{"formula": "Cr₃ZrGe₂", "sg": "P6₃/mmc", "xc": "r²SCAN", "average interband ε₂ between 800 and 2500 nm": 30}
{"formula": "UCrOSe₂", "sg": "C2/m", "xc": "r²SCAN", "net magnetization [μB/atom]": 1.20}
{"formula": "Ca2Pd4AgAs3", "sg": "P-4m2", "xc": "r²SCAN", "interband part of Im ε(ω) at a photon energy of 0.5 eV": 45, "interband part of Im ε(ω) at a photon energy of 0.75 eV": 31, "interband part of Im ε(ω) at a photon energy of 1 eV": 27, "interband part of Im ε(ω) at a photon energy of 1.25 eV": 19, "interband part of Im ε(ω) at a photon energy of 1.5 eV": 14, "interband part of Im ε(ω) at a photon energy of 2 eV": 12}
{"formula": "B-terminated CuAl2-type Mo₂B(001)/Fe(110) interface", "xc": "r²SCAN+rVV10", "ideal work of separation (W_sep) [J/m²]": 4.90, "work of adhesion (capped at twice the metal surface energy) [J/m²]": 4.90, "Young–Dupré contact angle [°]": 43, "interfacial separation [Å]": 1.46}
{"formula": "Sr3CoNbO7", "sg": "Cm", "xc": "r²SCAN+U", "V_zz at the Co nucleus [×10²¹ V/m²]": 19.3, "(V_xx − V_yy)/V_zz at the Co site": 0.28, "Co quadrupolar coupling magnitude [MHz]": 196, "highest Co NQR frequency [MHz]": 41.6, "V_zz at the Nb nucleus [×10²¹ V/m²]": -6.46, "(V_xx − V_yy)/V_zz at the Nb site": 0.66}
{"formula": "Sc₃CoN", "sg": "Pm3̄m", "xc": "PET-OMat-S (machine-learned potential)", "softest optical mode frequency at q = 0 (negative if unstable) [1/cm]": -37.59}
{"formula": "RhRb₃F₆", "sg": "R3̄", "xc": "r²SCAN", "atomic volume [Å3/atom]": 18.7}
{"formula": "Cr₃Li₃GeO₈", "sg": "R3̄m", "xc": "r²SCAN with spin–orbit coupling", "orbital magnetic moment of chromium with spins along [−0.07 −0.14 1] [μB]": -0.025, "orbital magnetic moment of chromium with spins along [0.50 1 0.02] [μB]": -0.022}
{"formula": "InBa₂O₃Br", "sg": "P4/nmm", "xc": "r²SCAN", "highest LO frequency of the IR-active modes [1/cm]": 619}
{"formula": "AuCu₄Y", "sg": "F4̄3m", "xc": "r²SCAN", "absorption cross section per unit volume of a small sphere in water from 400 to 700 nm [μm²/μm³]": 16, "absorption cross section per unit volume of a small sphere in water from 700 to 1350 nm [μm²/μm³]": 9.5}
{"formula": "ErSi/In₂AsP(110)", "xc": "r²SCAN", "energy per unit interface area [J/m²]": -0.0813}
{"formula": "InCuSiS₄", "sg": "I4̄", "case": "vacant S site (VS)", "xc": "r²SCAN with HSE06 band edges", "number of unpaired electrons in the +2 charge state": 0.00, "number of unpaired electrons in the 0 charge state": 0.00, "number of unpaired electrons in the -1 charge state": 1}
{"formula": "GaZn₂CuSc₄", "sg": "R3̄m", "xc": "r²SCAN", "reflectance at 450 nm [%]": 45, "reflectance at 550 nm [%]": 47, "reflectance at 633 nm [%]": 49, "reflectance at 650 nm [%]": 49}
{"formula": "NpLiAsO", "sg": "P4/nmm", "xc": "r²SCAN", "μ_Np [μB]": 2.80, "μ_As [μB]": -0.13, "μ_O [μB]": -0.05}
{"formula": "ScGa2O4", "sg": "C2/m", "xc": "HSE06", "formation energy [eV/atom]": -2.51}
{"formula": "AuAg₃Te₂", "sg": "I4₁32", "xc": "r²SCAN0", "theoretical min. direct gap [eV]": 1.47, "theoretical band gap in the presence of spin-orbit coupling [eV]": 1.40, "density ρ [g/cc]": 8.90, "energy relative to the most stable decomposition products [meV/atom]": -18, "lab value": "band gap = 0.58 eV (cubic petzite, powder, 300 K, UV-Vis-NIR diffuse reflectance), density = 8.92 g/cm³ (petzite)"}
{"formula": "InFeLa₃", "sg": "Pm3̄m", "xc": "r²SCAN", "remark": "metallic, and in good metals electrons carry most of the heat", "ratio of bulk modulus to shear modulus": 2.09, "longitudinal sound velocity [km/s]": 3.49, "speed of sound (transverse waves) [km/s]": 1.89, "Debye-averaged speed of sound [km/s]": 2.11, "θ_D [K]": 204, "minimum lattice thermal conductivity κ_min [W/mK]": 0.43}
{"formula": "BiMgTe", "sg": "R-3m", "xc": "r²SCAN", "net magnetization [μB/atom]": 0.00}
{"formula": "P42/mnm IrO2(110) on I41md NbP(101)", "xc": "r²SCAN+rVV10", "separation work [J/m²]": 3.09, "minimum atom–atom distance between film and substrate [Å]": 1.64, "work function of IrO₂ minus that of NbP [eV]": 1.51}
{"formula": "Zn₃Ni₈La₃", "sg": "Immm", "xc": "r²SCAN", "resistivity × MFP, worst axis [×10⁻¹⁶ Ω m²]": 28.1}
{"formula": "PtZrGe", "sg": "F4̄3m", "case": "temperature: 300", "xc": "r²SCAN", "lattice thermal conductivity κ_L in the c direction at room temperature from the phonon BTE with the r2SCAN functional [W/mK]": 14.34, "increase in κ_L from natural abundance to isotopically pure at room temperature in r2SCAN [%]": 5.0}
{"formula": "BaLi₂Si(001)", "sg": "Pmmn", "case": "Ba termination above Si", "xc": "r²SCAN", "γ_surf [J/m²]": 0.73}
{"formula": "Al₃ZnAg₄", "sg": "I4/mmm", "xc": "r²SCAN", "compression modulus [GPa]": 101}
{"formula": "ZnCd₂Hg₂Te₅", "sg": "I4̄m2", "xc": "r²SCAN with the gap of HSE06, with independent particles", "n_max at 1550 nm": 3.29}